[experimental] Cu3AsS4 (famatinite, I-42m, 16 atoms per cell): conventional cell volume = 292.9 Å³
[experimental] TiAg8S6 (Pna21, 60 atoms per cell, diffraction): conventional cell volume = 1199 Å³
[experimental] C18H20N2NiO4 (P-1, Z = 1, 100 K, diffraction): conventional cell volume = 398.5 Å³
[experimental] LiGaO2 (beta, orthorhombic, Pna21, 16 atoms per cell, Pna2_1 setting, X-ray powder diffraction): conventional cell volume = 172.9 Å³
[experimental] Mg(OH)2 (CdI2 type (C6), P-3m1, Z = 1): conventional cell volume = 39.88 Å³
[experimental] Sr2LaTa3O11 (Immm, Z = 2, diffraction): conventional cell volume = 466.1 Å³
[experimental] PbO (P4/nmm, Z = 2, 77 K, diffraction): conventional cell volume = 78.71 Å³
[experimental] InSb (F-43m, Z = 4, single crystal, 300 K): conventional cell volume = 270.8 Å³
[experimental] GaMo3 (Pm-3n, 8 atoms per cell, 40 K, diffraction): conventional cell volume = 120.5 Å³
[experimental] Ni3N (P6322, 8 atoms per cell, powder X-ray diffraction): conventional cell volume = 79.05 Å³
[experimental] W (α, bcc, Im-3m, 2 atoms per cell, 298 K): conventional cell volume = 31.71 Å³
[experimental] Mg24Dy5 (β, cubic, I-43m, 58 atoms per cell, precipitate in aged Mg-Dy alloy): conventional cell volume = 1422 Å³
[experimental] Pd (Fm-3m, 4 atoms per cell, polycrystal, energy dispersive XRD): conventional cell volume = 58.75 Å³
[experimental] CeB2C (ThB2C type, R-3m, hexagonal axes, Z = 9, powder): conventional cell volume = 426.5 Å³
[experimental] Gd3Ni2 (C2/m, Z = 4, 293 K, diffraction): conventional cell volume = 463.6 Å³
[experimental] KCoO2 (P4/nmm, Z = 2, powder diffraction): conventional cell volume = 114.9 Å³
[experimental] GdAu (Pm-3m, Z = 1, diffraction): conventional cell volume = 46.69 Å³
[experimental] PtF4 (Fdd2, 40 atoms per cell, 293 K, diffraction): conventional cell volume = 508.6 Å³
[experimental] Mg24Y5 (αMn type, I-43m, Z = 2): conventional cell volume = 1426 Å³
[experimental] H5C4NO3 (P212121, Z = 4, 133 K, diffraction): conventional cell volume = 489.1 Å³
[experimental] TiB2 (hexagonal, P6/mmm, Z = 1): conventional cell volume = 25.43 Å³
[experimental] CdGeP2 (chalcopyrite, I-42d, 16 atoms per cell, 298 K): conventional cell volume = 355 Å³
[experimental] NaLi2N (P6/mmm, Z = 1, diffraction): conventional cell volume = 53.07 Å³
[experimental] AmP (Fm-3m, 8 atoms per cell, diffraction): conventional cell volume = 186.3 Å³
[experimental] Sr3P3ClO10 (Pnma, 68 atoms per cell, diffraction): conventional cell volume = 995.7 Å³
[experimental] CsAsH6C2Se2 (C2/c, 48 atoms per cell, 292 K, diffraction): conventional cell volume = 870.1 Å³
[experimental] TmH9C4N2O8 (Pca21, Z = 4, 100 K, diffraction): conventional cell volume = 888.3 Å³
[experimental] C3H7O2N (P212121, 52 atoms per cell, 60 K, diffraction): conventional cell volume = 421.5 Å³
[experimental] ErTlPd (P-62m, Z = 3, diffraction): conventional cell volume = 191.2 Å³
[experimental] FeCr2O4 (Fd-3m, 56 atoms per cell, powder): conventional cell volume = 588.1 Å³
[experimental] Ti3Au (A15, Pm-3n, Z = 2, X-ray diffraction): conventional cell volume = 132.3 Å³
[experimental] BaSrFe4O8 (trigonal, P-31m, Z = 1, XRD Rietveld refinement): conventional cell volume = 208 Å³